Simulation summary

Compound  Space group  Case  Functional  Remark  Result  expt.
wurtzite indium nitride  -  -  vdW-DF3-opt2  -  longitudinal sound speed 5.41 km/s; vT 2.78 km/s; Debye temperature (ΘD) 370 K  Debye temperature 660 K (wurtzite, calorimetric, calorimetry)
Sb24Se36.4Si11Te28.6 glass  -  -  a learned potential  -  density ρ 4.832 g/cc; total atomic number density 29.831 atoms/nm³  -
Sn3Pt4Ba2As  P-4m2, tetragonal  -  r2SCAN meta-GGA  -  electronic density of states N(EF) with SO coupling 0.52 per eV per atom  -
MgIn3Bi2  I41/amd  -  r²SCAN+rVV10  -  Drude plasma frequency 4.47 eV; vF,rms 7.29 ×10⁵ m/s; ρλ 19.3 ×10⁻¹⁶ Ω m²; lowest plasma frequency ωp 3.75 eV; ħω_p (max) 4.79 eV; ρ × λ (best axis) 16.7 ×10⁻¹⁶ Ω m²  -
Co3YB2  P6/mmm, hexagonal  double counting: fixed, kelvin: 600  r²SCAN+DMFT at 600 K with a fixed double counting  -  magnetic-ion character at the poorer band edge in DMFT, set to 0 if gapless or if a wide band determines the gap 0.00 %  -
IrRuBa2Ge2  P-4m2, tetragonal  -  r²SCAN+rVV10  -  Ba 5d PDOS at EF (states/eV/Ba atom) 0.85; Ru 4d PDOS at EF (states/eV/Ru atom) 0.48; Ir 5d PDOS at EF (states/eV/Ir atom) 0.26; Ge 4s PDOS at EF (states/eV/Ge atom) 0.016; Ge 4p PDOS at EF (states/eV/Ge atom) 0.21  -
tsumoite (bismuth monotelluride)  -  -  r²SCAN+rVV10  -  average Bader volume of Bi 30.3 Å3; average Bader volume of Te 39.5 Å3  -
GaPdMg  P-6m2, hexagonal  -  r2SCAN meta-GGA  -  ρλ product along the least favorable axis 19.3 ×10⁻¹⁶ Ω m²  -
Mg2AgF5  Cmcm, orthorhombic  absolute temperature 300 K  r2SCAN meta-GGA  -  lattice thermal conductivity along the a axis 4.4 W/mK; lattice thermal conductivity along [010] 3.1 W/mK; lattice thermal conductivity along the c axis 3.4 W/mK  -
CaMgZnAl  F-43m  at 3 GPa  WC  -  electronic density of states near the Fermi level (within about 0.2 eV) 0.298 states/eV per atom; mean Fermi speed 9.252 10⁵ m/s  -
Ag2Cs3Cl2Br3  I4/mmm, tetragonal  +1% uniaxial strain parallel to [110]  rev-vdW-DF2  -  strain-induced change in total energy 0.388 meV atom⁻¹; uniaxial stress (tension positive) 0.328 GPa  -
Pd4AgBi  C2/m  -  r2SCAN meta-GGA  -  free-carrier plasma energy without interband screening 5.09 eV; lowest principal unscreened plasma frequency 4.37 eV; plasmonic quality factor −ε1/ε2 at 633 nm 0.51; solar absorptance αs (opaque) 34 %; visible light transmission (VLT) through a 10 nm film 28 %; hyperbolic bandwidth 0.00 eV  -
Ga3In2As5  I-4m2, tetragonal  in the In2Ga3Sb5 lattice  r2SCAN meta-GGA  without LO-TO splitting  highest optical phonon frequency at Γ 205 cm^-1  unstrained In0.4Ga0.6As (alloy, F-43m): highest zone-centre phonon 260 cm⁻¹ (far-infrared reflectivity)
Heusler InCu2Tb  -  -  r2SCAN meta-GGA  -  average Bader volume of Tb 16.4 Å3; average Bader volume of Cu 17.0 Å3; average Bader volume of In 21.3 Å3  -
ZrCu2Si  Cmcm, orthorhombic  -  r2SCAN meta-GGA  -  second-order elastic constant C44 70.2 GPa; second-order elastic constant C55 112 GPa; second-order elastic constant C66 31.5 GPa  -
NpAgNaCl6  P-31c, trigonal  -  HSE06 hybrid DFT  -  calculated minimum direct band gap 3.12 eV  -
IrLi6NaO6  C2/m, monoclinic  -  r2SCAN meta-GGA  -  average spin moment ms per Ir site including the moments it induces 2 μB  -
SrZr2N3  P-3m1  -  DFT (PBEsol)  -  incompressibility 192 GPa  -
SnZn2P2Te  I-4m2, tetragonal  -  r2SCAN meta-GGA  -  density ρ 4.98 g/cc; energy above the convex hull of competing phases 17 meV atom⁻¹; cohesive energy of the solid 2.90 eV atom⁻¹  -
Sr2O5S  C2/m, monoclinic  -  r2SCAN meta-GGA  -  electron effective mass mn* (density of states) 0.54 m_e; effective density of states in the conduction band at 300 K 9.9e+18 cm⁻³; energy offset of the second conduction band from the first 1.45 eV; hole effective mass 2.5 m_e; valence band DOS mass 7.4 m_e; valence-band effective DOS at 300 K 5.1e+20 cm⁻³  -
rock salt strontium sulfide  Fm-3m, cubic  absolute temperature 600 K  r²SCAN+rVV10  -  cubic anharmonic force as a percentage of the harmonic force at classical thermal displacements 23; 4ph percentage of the scattering rate of heat-carrying modes 18; coherence contribution to lattice thermal conductivity in percent 1  -
La5Sn2Si  Pbam  -  r2SCAN meta-GGA  -  rigidity modulus 24.5 GPa; Young's modulus E 62.8 GPa; lateral contraction ratio ν 0.28; density ρ 5.98 g/cc; hydrostatic bulk modulus 47.3 GPa; universal elastic anisotropy index 0.69  -
UPdRbS3  Cmcm, orthorhombic  -  r²SCAN+rVV10  -  energy above the hull (EAH) 0.0 meV atom⁻¹; cohesive energy of the solid 4.86 eV atom⁻¹; density ρ 6.03 g/cc; formation energy per atom including spin-orbit coupling -1.452 eV atom⁻¹  -
In4AgPt  P4/mmm, tetragonal  -  r2SCAN meta-GGA  -  hyperbolic bandwidth 0.00 eV; absorptive part ε2 of the interband dielectric function averaged from 800 to 2500 nm 26  -